Simulation summary

ordered Hf0.5Zr0.5Se2 (No. 164), neutral Se vacancy defect (next to 3 Hf), 24-atom cell | PBE+D3(BJ) | mean outward shift of the defect site's first shell of neighbours: 0.056 Å | largest shift of a host atom: 0.057 Å
MgAl (No. 227) | DFT-r2SCAN | volume: 19 Å³/atom
YTaMo4 (No. 216) | DFT (LDA) | density of states within about 0.4 eV of the Fermi level: 0.629 states/eV per atom
Zn2(AsO3)(OH) (P1) | DFT-r2SCAN | net magnetic moment: 0.0 μB/atom
Hf2Au (110) surface (No. 139), 6.8 Å film | DFT-PBEsol | calculated band gap: 0.0 eV
K3Sc3Zr2O10 (C2/m) | r2SCAN+rVV10 | density: 3.59 g/cm³ | energy above competing phases: 40 meV/atom | cohesive energy: 6.40 eV/atom
Sr2NiRuO6 (No. 87), double counting: following, kelvin: 600 | PBEsol+DMFT at 600 K | magnetic ions' share of the states at the poorer edge of that gap: 0.0 %
Cs2MgMnCl6 (Fm-3m), kelvin: 600 | PBEsol+DMFT on the frontier bands at 600 K, paramagnetic | paramagnet's gap by DMFT on the frontier bands: 5.6 eV | paramagnet's lasting local moment along one axis by DMFT on the frontier bands: 5 μB | instantaneous local moment along one axis by DMFT on the frontier bands: 5 μB
rock-salt TiN (Fm-3m) | DFT-PBE | formation energy: -1.7 eV/atom; vs experiment: formation enthalpy = -334 kJ/mol
Na2LiGaH6 (No. 225) | DFT-PBEsol | volume: 10 Å³/atom
AlSeBr (Pmn21) | r2SCAN+rVV10 | density: 3.73 g/cm³ | energy above competing phases: -22 meV/atom | cohesive energy: 3.77 eV/atom; vs experiment: AlSeBr (monoclinic, P21/m): density = 2.98 g/cm³
LiMg2Si (No. 225) | DFT-HSE06 | net magnetic moment: 0.0 μB/atom
Na5AlS4 (No. 111) | DFT-HSE06 | volume: 25 Å³/atom
CeMn2Si2 (No. 139) | DFT-r2SCAN | largest atomic moment: 3.40 μB | size of the spin polarisation at Fermi level: 0.0 %
Ba3CrTe5 (No. 193) | the learned potential PET-OMATPES, at its own relaxed structure and not DFT's | volume in a learned potential, at its own relaxed structure: 34.28 Å³ per atom | formation energy in a learned potential, at its own relaxed structures: -1.576 eV per atom | energy above rivals in a learned potential, at its own relaxed structures: 45 meV per atom
NbZn2Ga (No. 123) | DFT-r2SCAN | phonon-limited resistivity at 300 K: 7 μΩ cm
RbAg2Br3 (No. 36) | r2SCAN+rVV10 | density: 4.92 g/cm³ | energy above competing phases: 38 meV/atom | cohesive energy: 2.86 eV/atom
SnSiO3 (No. 148) | DFT-PBEsol | hole mass (harmonic mean over directions): 0.447 m_e | shear modulus (Hill average): 39.58 GPa | Young's modulus (Hill average): 93.64 GPa | elastic constant C11: 247.7 GPa | elastic constant C12: 69.83 GPa
TaWMoP3 (No. 156) | optB86b-vdW | formation energy: -0.7 eV/atom
Li3CuO2 (Ibam) | DFT-r2SCAN (remark: without LO-TO splitting) | highest zone-center phonon frequency: 618 cm-1
Ti4H5 (No. 111), -1.5% biaxial strain in the (001) plane | SCAN | calculated band gap: 0.0 eV
ScVNi2H6 (Amm2) | DFT-r2SCAN | formation energy: -0.3 eV/atom
B2 AgCd, at 1.5 GPa | WC (remark: without LO-TO splitting) | highest zone-center phonon frequency: 143 cm-1
rock-salt AgCl | DFT-PBE | volume: 22 Å³/atom; vs experiment: volume = 21.33 Å³/atom (diffraction)
Sr5Sb2O2 (No. 55) | r2SCAN+rVV10 | volume: 28 Å³/atom
Ba2SrPt (No. 156) | DFT-r2SCAN | density: 4.81 g/cm³ | cohesive energy: 3.39 eV/atom | states at Fermi level: 0.65 per eV per atom
HgIn2TaSe2 (No. 187) | r2SCAN+rVV10 | density: 8.80 g/cm³ | energy above competing phases: 21 meV/atom | cohesive energy: 3.78 eV/atom | states at Fermi level: 0.32 per eV per atom
ZrOSe (No. 198) | DD-r2SCANH with spin-orbit coupling | calculated band gap: 3.0 eV
Ca2VBr3Cl3 (No. 10) | DFT-PBE | density: 2.69 g/cm³ | energy above competing phases: 27 meV/atom | cohesive energy: 3.79 eV/atom
ThC2 (No. 139) | vdW-DF3-opt2 | density: 9.34 g/cm³ | energy above competing phases: 21 meV/atom | states at Fermi level: 0.46 per eV per atom; vs experiment: ThC2 (monoclinic, C2/c): density = 8.96 g/cm³
Li2MnS3 (No. 12) | DFT-r2SCAN | volume: 16 Å³/atom
TiNiAl (No. 194) | DFT-r2SCAN | volume: 14 Å³/atom